Calculated properties

Crystal, Symmetry, System, expt., Functional, Result
orthorhombic Co2S, "Cmcm, no. 63", -, -, r2SCAN+D3(BJ), lattice constant a 3.361 Å; lattice constant b 13.71 Å; lattice constant c 3.520 Å; density 6.138 g/cm³; mean distance to the nearest neighbour 2.148 Å; shortest distance from S to its first shell of neighbours 2.141 Å
Cu3Au-type Pd3Pb, -, -, a = 4.01 Å (L1_2 (AuCu3 type)), DFT (LDA), lattice constant a 3.999 Å
Sc2Mn2Ga2C, C2/m, -, -, DFT-r2SCAN, lattice constant a 10.40 Å; lattice constant b 3.312 Å; lattice constant c 7.006 Å; density 5.779 g/cm³; mean distance to the nearest neighbour 2.143 Å; β of the conventional cell 123.3 °
orthorhombic ordered Si0.5Sn0.5, "Pmna, no. 53", -, -, DFT-r2SCAN, lattice constant a 4.189 Å; lattice constant b 8.548 Å; lattice constant c 5.941 Å; density 4.584 g/cm³; mean distance to the nearest neighbour 2.488 Å
Mg3Sc3Pd2Au, -, "thin (10-10)-oriented layer, thickness: approx. 12 Å, indexing: ordered cell", -, DFT-PBEsol, lattice constant a 3.850 Å; lattice constant b 7.186 Å; mean distance to the nearest neighbour 2.694 Å; height between the outermost atoms 10.80 Å
rhombohedral TaNb2CrN4, "R3m, no. 160", -, -, DFT-r2SCAN, lattice constant a 3.080 Å; lattice constant c 30.19 Å; density 9.537 g/cm³; mean distance to the nearest neighbour 2.151 Å
AuInSn, Pmn21, -, -, DFT-r2SCAN, lattice constant a 3.425 Å; lattice constant b 6.604 Å; lattice constant c 6.539 Å; density 9.666 g/cm³; mean distance to the nearest neighbour 2.779 Å
AlB4P3As2, R3m, "O substituting for P (site 1 of 3), 1 in 12", -, DFT-r2SCAN, lattice constant a 3.409 Å; lattice constant c 42.45 Å; mean distance from the doped site to its 4 nearest neighbours 2.174 Å; change in volume per atom 0.096 %
orthorhombic BeHg3Te4, "Amm2, no. 38", "substitutional bismuth on the tellurium site (Bi_Te) (next to 1 Be and 3 Hg), 1 in every 16 substituted", -, DFT-r2SCAN, lattice constant a 4.467 Å; lattice constant b 8.932 Å; lattice constant c 12.84 Å; mean distance from the doped site to its 4 nearest neighbours 2.762 Å; change in volume per atom 0.104 %
rhombohedral Mg2Pb3S5, "R-3m, no. 166", +2% strain applied along the [1-100] axis, -, DFT-r2SCAN, lattice constant a 4.033 Å; lattice constant c 49.93 Å; density 5.963 g/cm³; mean distance to the nearest neighbour 2.807 Å; shortest distance from S to its first shell of neighbours 2.672 Å; longest distance from S to its first shell of neighbours 2.979 Å
rhombohedral Li3Al2, "R-3m, no. 166", -, "a = 4.508, c = 14.259 Å", BEEF-vdW, lattice constant a 4.443 Å; lattice constant c 13.975 Å
C14 TaCo2, -, "substitutional hafnium on the cobalt site (Hf_Co) (site 1 of 2), 1 in every 24 substituted", -, DFT-r2SCAN, lattice constant a 4.838 Å; lattice constant c 7.768 Å; mean distance from the doped site to its 6 nearest neighbours 2.525 Å; change in volume per atom 2.307 %